Computed values

Eliashberg theory (on r2SCAN's linear response, with PBEsol's spin-orbit correction) gives PdBi2 (Fm-3m) (spin-orbit: if heavy) a λ of 0.43, a logarithmic moment ω_log of the Eliashberg spectral function at the r2SCAN level, after any spin-orbit correction of 8.0 meV, a Sommerfeld constant from r2SCAN with any spin-orbit coupling correction included of 3.96 mJ/(mol K²), a r2SCAN London penetration depth λ_L in the clean limit, including any SOC correction of 53 nm and a product λ⟨ω²⟩ of EPC constant and mean square phonon frequency in r2SCAN, with any SOC correction of 38 meV². When PdBi2 (I4/mmm) is measured, the Sommerfeld coefficient is 7.38 mJ/(mol K²) (at a low temperature, by relaxation calorimetry, on a single crystal). When PdBi2 (alpha, monoclinic centrosymmetric, C2/m) is measured, the electron–phonon coupling constant is 0.54 (single crystal, by McMillan's formula, heat capacity with McMillan analysis).